Simulation summary

Crystal & Space group & expt. & Functional & Result \\
\hline
chalcopyrite silver gallium sulfide & I-42d & - & r2SCAN meta-GGA & highest polar longitudinal frequency 390 cm-1 \\
alpha-molybdenum monoboride & - & bulk modulus = 311 GPa (powder, angle-dispersive X-ray diffraction in a diamond anvil cell) & r2SCAN meta-GGA & highest mode slope 3.6 cm-1/GPa; highest mode Gruneisen parameter 1.74; least Gruneisen parameter of modes from 50 cm-1 1.48; bulk modulus 325 GPa \\
orthorhombic Y5ScPd6 & Immm & - & r2SCAN meta-GGA & states at the Fermi level 0.58 per eV per atom \\
SrBiAsO6 & P312 & - & r2SCAN+D3(BJ) & volume 14.1 Å³/atom \\